DFT results

compound; space group; case; theory; remark; volume [A^3/atom]; lab value
YSc4Rh2; P21/m; -; r²SCAN; -; 21.9; -
Ca2Ni3Ge; P63/mmc; -; r²SCAN; -; 15.9; -
HfZr3Zn2In2; I4mm; -; r2SCAN+rVV10; -; 19.7; -
RuAl3; P42/mnm; -; r²SCAN; -; 17.2; -
In2AlBSb4; Amm2; -; LDA; -; 27.9; -
MgBeZn2Te4; P3m1; -; SevenNet-0 (machine-learned potential); -; 29.0; -
Ta2Co2AlAs; Pmm2; -; PBEsol; -; 15.2; -
UNI; P4/nmm; -; PBEsol+U+D3(BJ); doubtful: it relaxed to a cell whose proportions differ from the given one's by over 8%; 22.8; volume 24.43 Å³/atom (diffraction)
CsC2N7O6; P-1; -; r²SCAN; -; 14.8; volume 14.18 Å³/atom (100 K, diffraction)
ScMo2B4; Immm; -; r²SCAN; -; 10.0; -
C28H24N6NiO4S4; P-1; -; r2SCAN+rVV10; -; 10.7; -
Cr0.5Nb1.5GaC; P63/mmc; randomly substituted solid solution; r²SCAN; -; 13.9; -
GeS2; P42/mnm; -; BEEF-vdW; -; 21.6; GeS2 (I-42d): volume 22.88 Å³/atom (diffraction)
BeIn2SiN4; I-42m; -; PBEsol; -; 11.6; -
Pt8Ag; I4/mmm; -; PBEsol; -; 15.2; -
K2CdGe; Cmcm; -; PBEsol; -; 32.7; -
Ga3AlAs2Sb2; R3m; -; r2SCAN+SOC; -; 25.9; -
Mo3S5Te; P31m; -; r2SCAN+rVV10; -; 19.9; -
Y2GeSi; Pmc21; -; r²SCAN; -; 22.2; -
ZnRe2O8·4H2O; P-1; -; r2SCAN+rVV10; -; 10.9; -
C6H10CdN4O8S2; P21/c; -; r2SCAN+rVV10; -; 10.2; volume 10.65 Å³/atom (298 K, diffraction)
GaIn3P4; Pmn21; -; HSE06; -; 24.3; -
Ba5Hg2Sb4O2; C2/m; -; r2SCAN+rVV10; -; 29.2; -
A15 V3Sn; Pm-3n; -; vdW-DF2; -; 16.1; volume 14.99 Å³/atom (diffraction)
Hf2Al; I4/mcm; -; r²SCAN; -; 20.2; -
D019 Fe3Ga; -; +0.8% uniaxial strain along [0001]; PBEsol; -; 11.6; unstrained Fe3Ga (Pm-3m): volume 12.45 Å³/atom (diffraction)
VZn2Ga; P4/mmm; -; r²SCAN; -; 13.9; -
ZrVFe2Ir2Ga2; P-4m2; -; r²SCAN; -; 14.0; -
PdPaF6; P-1; -; r2SCAN+rVV10; -; 14.7; -
LiI; P-3m1; +1% uniaxial strain along [1-100]; LDA; -; 29.8; unstrained LiI (Fm-3m): volume 27.00 Å³/atom (diffraction)
YMg2P2; P-3m1; -; r²SCAN; -; 20.5; -
AgCuZnSiTe4; I-4; -; HSE06; -; 28.5; -